Computed values

crystal; space group; theory; theoretical band gap [eV]; experiment
YZr9O20; P1; DFT-HSE06; 2.19; -
Sr3GeO5; I4/mcm; DFT-HSE06; 4.40; -
SiC (carborundum); P4122; DFT-PBEsol; 0.00; SiC (phase not stated): band gap = 2.3 eV (298 K, one of two polymorphs)
RbYS2; R-3m; DFT-HSE06; 3.26; RbYS2 (R-3m): band gap = 4.04 eV (doped, band edge in photoluminescence excitation)